Q: What does r²SCAN give for ScVCoB6 (Pbam)?
A: The bulk modulus is 256 GPa.

Task: estimate the r²SCAN result for CaTi4N6 (Cmcm).
Answer: bulk modulus 215 GPa

Q: What does r²SCAN give for NbPt2Cu (Pmmn)?
A: The bulk modulus is 242 GPa.

Q: What does r²SCAN give for Er2BiThO4 (P4/mmm)?
A: The bulk modulus is 100 GPa.

Task: estimate the r2SCAN+rVV10 result for Ag22Cd14Zn8S9 (P-4m2).
Answer: bulk modulus 86 GPa

Task: estimate the SevenNet-0 (machine-learned potential) result for Nd2Bi3SbO8I2 (I4mm).
Answer: bulk modulus 52 GPa

Task: estimate the r²SCAN result for UBN (Cmcm).
Answer: bulk modulus 191 GPa

Task: estimate the r²SCAN result for La2Pd9Ag (P4/mmm).
Answer: bulk modulus 126 GPa

Q: What does r²SCAN give for TiNb3N4 (Pm-3m)?
A: The bulk modulus is 319 GPa.

Task: estimate the r²SCAN result for TlCr4VS8 (Cm).
Answer: bulk modulus 62 GPa

Task: estimate the r2SCAN+rVV10 result for claudetite II (As2O3).
Answer: bulk modulus 21 GPa
When it is measured, the bulk modulus is 15.4 GPa (fitted together with its high-pressure forms, by compression).

Task: estimate the r2SCAN+U result for Ni2FeTi3(PO4)6 (R3).
Answer: bulk modulus 139 GPa